First-principles data

NaLiTe (Pnma) was studied in r2SCAN+rVV10, where its cell volume per atom equals 24 Å^3/atom. As measured, it has a volume of 25.07 Å³/atom (diffraction).
the Cu3FeS4(01-11) surface (P3m1) (slab: large) was studied in RPBE, where its O adsorption energy (RPBE) equals 1.59 eV.
Within r2SCAN with HSE06's shift, amorphous Al94Si6 oxynitride with 28% N (remark: a learned potential made the glass) is found to have a calculated Tauc gap of 4.742 eV and a n (λ = 633 nm) of 1.787.
Ga7BN8 (Cm) was studied in r2SCAN, where its hole effective mass in the Fröhlich model equals 1.5 m0 and its Fröhlich effective mass for electrons equals 0.23 m0.
Electrons in In6WO12 (R-3) was studied in HSE06 + spin-orbit coupling, where its S at carrier concentration 1e+18 cm⁻³ and T = 300 K equals -331 μV/K, its S at carrier concentration 1e+19 cm⁻³ and T = 300 K equals -150 μV/K and its S at carrier concentration 1e+20 cm⁻³ and T = 300 K equals -40 μV/K.
Within r2SCAN, NiZr2Se4 (C2/m) is found to have an average atomic basin volume of nickel from Bader analysis of 11.8 Å³, an average atomic basin volume of zirconium from Bader analysis of 13.8 Å³ and an average atomic basin volume of selenium from Bader analysis of 26.8 Å³.
Within r2SCAN, Y2PdGa6 (Fm-3m) is found to have a stiffness matrix element C11 of 180 GPa, a stiffness matrix element C12 of 47.9 GPa and a stiffness matrix element C44 of 29.5 GPa.
Within optB88-vdW, Au7Ag2In2 (Immm) is found to have a near-Fermi-level density of states (DOS, window half-width ≈ 0.4 eV) of 0.302 states/eV per atom.